DFT results

- Hg2GeTe4 (I-42m): r2SCAN+rVV10 volume per atom 34.0 A^3/atom
- TaMn6Si6 (P6/mmm): r²SCAN volume per atom 12.6 A^3/atom
- Sn3HfZn4O12 (P-1): MACE-MPA-0 (machine-learned potential) volume per atom 11.5 A^3/atom
- CaPd2Zn3 (Cmcm): r²SCAN volume per atom 18.0 A^3/atom
- LuKGeS4 (P21): r2SCAN+rVV10 volume per atom 24.2 A^3/atom
- ScTiAs (P4/nmm): PBEsol volume per atom 17.3 A^3/atom
- LaGa6Zn (P4/mmm): r2SCAN+SOC volume per atom 19.4 A^3/atom
- Ni5AlSe (P4/mmm): r²SCAN volume per atom 12.0 A^3/atom
- Hg2Co2O2(SO4)2·H2O (Pbcm): r2SCAN+U volume per atom 11.8 A^3/atom [experimental value: volume = 11.78 Å³/atom (diffraction)]
- CdHg4S2Se3 (Imm2): LDA volume per atom 26.6 A^3/atom
- V2SiO4 (Fd-3m): r2SCAN+U volume per atom 10.0 A^3/atom
- Zn2LuSbSO5 (P1): r²SCAN volume per atom 13.0 A^3/atom
- YRu2Ge2B (P4/mmm): r²SCAN volume per atom 15.5 A^3/atom
- Y3ZnC3 (Pmma): r2SCAN+rVV10 volume per atom 17.7 A^3/atom
- PuMnPb2O6 (C2/m): r2SCAN+U volume per atom 14.3 A^3/atom
- Y0.75Bi0.25VO4 (I41/amd), configurationally random alloy: r²SCAN volume per atom 13.6 A^3/atom
- HfGeO4 (I41/a): SCAN volume per atom 10.3 A^3/atom [experimental value: volume = 10.34 Å³/atom (diffraction)]
- VO2Te (C2/m): r2SCAN+U+rVV10 volume per atom 16.0 A^3/atom
- ZrPdLi (Fmm2): HSE06 volume per atom 17.1 A^3/atom
- BaCdOTe (P4/nmm): HSE06+D3 volume per atom 24.7 A^3/atom
- PtPdNbTi3 (I4/mmm): GAM volume per atom 16.5 A^3/atom
- PuCuLa2S5 (Cmc21): r²SCAN volume per atom 22.5 A^3/atom
- W2AgLaO8 (I-4), +0.5% uniaxial strain along [110]: MACE-MPA-0 (machine-learned potential) volume per atom 14.6 A^3/atom
- MnO5Se (C2/c): r2SCAN+U volume per atom 12.0 A^3/atom
- alpha-Sn (Fd-3m): rVV10 volume per atom 37.4 A^3/atom [experimental value: volume = 34.19 Å³/atom (diffraction)]
- Cu4AgTa (F-43m): SevenNet-l3i5 (machine-learned potential) volume per atom 13.6 A^3/atom
- C2N4Cl2 (P21/c): HSE06+D3 volume per atom 16.1 A^3/atom
- C10H17N5O5 (P21): r2SCAN+rVV10 volume per atom 8.6 A^3/atom
- AlZn7Y2 (P-4m2): r²SCAN volume per atom 17.8 A^3/atom
- SnAlGa2 (R-3m): r²SCAN volume per atom 20.1 A^3/atom
- YKGeS4 (P21): r2SCAN+rVV10 volume per atom 24.8 A^3/atom
- CaY2Pd2 (P4/mbm): r²SCAN volume per atom 24.4 A^3/atom